In6Se7 (space group P21/m), indium vacancy defect (Vac_In), 2e (0.47, 0.25, 0.77) / r²SCAN+rVV10 with HSE06 band edges / transition level above valence band (0/-1): 0.00 eV / transition level below conduction band (0/-1): 0.30 eV
BiCoSe (space group P213), substitutional phosphorus on the selenium site (P_Se), in the growth limit that most favours this defect / r²SCAN with HSE06 band edges / formation energy with Fermi level in mid gap: 1.34 eV
VMn3Se6 (space group R-3) / DFT-PBEsol / net moment: 0.9 μB/atom
CoP (space group Cmc21) / DFT-r2SCAN / resistivity times mean free path along worst axis: 57.0 ×10⁻¹⁶ Ω m²
body-centered cubic Na / DFT-r2SCAN / volume: 38 Å³/atom; vs experiment: volume 37.71 Å³/atom (5 K, diffraction)
Cd4BeSe5 (space group I-4), selenium-on-cadmium antisite (Se_Cd) / r²SCAN+rVV10 with HSE06 band edges (remark: further charges may be stable) / unpaired electrons (charge +2): 0.00 / unpaired electrons (charge +1): 1 / unpaired electrons (charge 0): 0.00 / unpaired electrons (charge -2): 0.00
Ni2Fe6O9(TeO3)2 (space group R32) / r²SCAN+U+rVV10 / bulk modulus: 72 GPa
hexagonal FeGe (space group P6/mmm) / DFT-r2SCAN (remark: without LO-TO splitting) / top optical phonon: 300 cm-1; vs experiment: FeGe (cubic B20, P213): highest zone-centre phonon 290 cm⁻¹ (single crystal, far-infrared reflectivity)